Computed values

| Compound | Symmetry | Theory | Atomic volume [Å³/atom] | expt. |
|---|---|---|---|---|
| HfB2O5 | No. 141 | r²SCAN | 10.9 | - |
| ScPt2Sn | Fm-3m | r²SCAN | 17.7 | volume 17.28 Å³/atom (diffraction) |
| α-KHF2 | I4/mcm | r2SCAN+rVV10 | 12.9 | volume 13.68 Å³/atom (diffraction) |
| VMoC | No. 156 | PET-OMat-S (machine-learned potential) | 11.8 | - |
| RbLi2Au3Bi2 | No. 166 | r²SCAN | 27.7 | - |
| hexagonal diamond Sn | P63/mmc | r²SCAN | 35.3 | Sn (I41/amd): volume 27.06 Å³/atom (298 K, diffraction) |
| CuAlSi2P4 | I-4 | HSE | 18.5 | - |
| ordered MgS0.5Se0.5 | No. 156 | GGA-PBEsol | 24.3 | - |